{"compound": "Y10PN", "space_group": "P2/m", "system": "(001)-plane biaxial strain: +2%", "method": "PET-OMat-S (machine-learned potential)", "V/N [Å³/atom]": 29.6}
{"compound": "PtS2", "space_group": "P63mc", "system": "(0001)-plane biaxial strain: +0.8%", "experiment": "unstrained PtS2 (P-3m1): volume 18.26 Å³/atom (diffraction)", "method": "PET-OMAD-S+D3(BJ) (machine-learned potential)", "remark": "doubtful: it relaxed to a cell whose proportions differ from the given one's by over 8%", "V/N [Å³/atom]": 17.4}
{"compound": "Pb7HgTe8", "space_group": "Pmmm", "method": "HSE06", "V/N [Å³/atom]": 33.8}
{"compound": "Ca3La", "space_group": "R-3m", "method": "r2SCAN", "V/N [Å³/atom]": 42.0}
{"compound": "Mg5PdAu2", "space_group": "Pbam", "method": "r2SCAN", "V/N [Å³/atom]": 17.9}
{"compound": "NbWMo6", "space_group": "P4/mmm", "method": "r2SCAN", "V/N [Å³/atom]": 16.0}
{"compound": "NaNpTaO6", "space_group": "P-31c", "method": "r2SCAN+U", "V/N [Å³/atom]": 14.3}
{"compound": "Lu2TiO5", "space_group": "Pnma", "method": "r2SCAN", "V/N [Å³/atom]": 12.8}